Calculated properties

bismoclite (BiOCl) by r2SCAN+rVV10 => hole mass in the heaviest direction 6.43 mₑ, holes' distance to the next band at their edge 0.33 eV, electrons' least distance to the next band, among the states near their edge 0.47 eV, holes' least distance to the next band, among the states near their edge 0.00 eV
tetragonal YTaBr$_8$ (I-4) by r2SCAN+rVV10 => net moment 0.00 μB/atom
monoclinic Cr$_2$Nb$_4$O$_{13}$ (Cm) by r2SCAN+U => largest atomic moment 2.35 μB, magnetisation 0.00 T, lead of parallel spins over the best other order -2 meV per magnetic atom
hexagonal MoO$_3$ (P6$_3$) by r2SCAN meta-GGA => volume 15.0 Å³/atom; vs measured: MoO3 (Pnma): volume 12.69 Å³/atom (diffraction)
L12 YAl3 (Pm-3m) by r2SCAN meta-GGA => share of sunlight that a flat surface absorbs 40 %, plasmonic quality −ε1/ε2 at 532 nm 0.05, reflectance at 532 nm 64 %, transmittance of daylight through a film 10 nm thick 11 %
rhombohedral ZnAl (R-3m) by r2SCAN, from the optical spectrum => plasma energy of the free electrons 8.76 eV
Hf2NbCN2 (P3m1) by PET-OMat-S (machine-learned potential) => energy of formation -1.37 eV/atom
orthorhombic MgNiCrO$_4$ (Imma) by r2SCAN meta-GGA => volume 10.1 Å³/atom
monoclinic HfO$_2$ by DFT (PBEsol) => lowest optical phonon at the zone centre (negative if imaginary) 118.3 cm⁻¹, mean electronic relative permittivity 4.892, long-wavelength refractive index (mean over directions) 2.212; vs measured: HfO2 (monoclinic, P21/c): refractive index 1.88 (film, at 630 nm, sputtered 120 min, 410 nm thick, spectrophotometry); HfO2 (phase not stated): electronic permittivity 4 (from refractive index squared)
D022 TiAl3 (I4/mmm) by DFT (PBEsol) => phonon-limited resistivity at 300 K 9.9 μΩ cm; vs measured: TiAl3 (I4/mmm): resistivity 20 μΩ cm (film, approximate value)
half-Heusler HfPtGe (F-43m), +0.8% uniaxial strain along [001] by HSE06@PBE => theoretical smallest direct gap 1.935 eV
orthorhombic GdPtGe$_2$ (Immm) by r2SCAN meta-GGA => density 10.57 g/cm³, cohesive energy 5.29 eV/atom, states at Fermi level 0.27 per eV per atom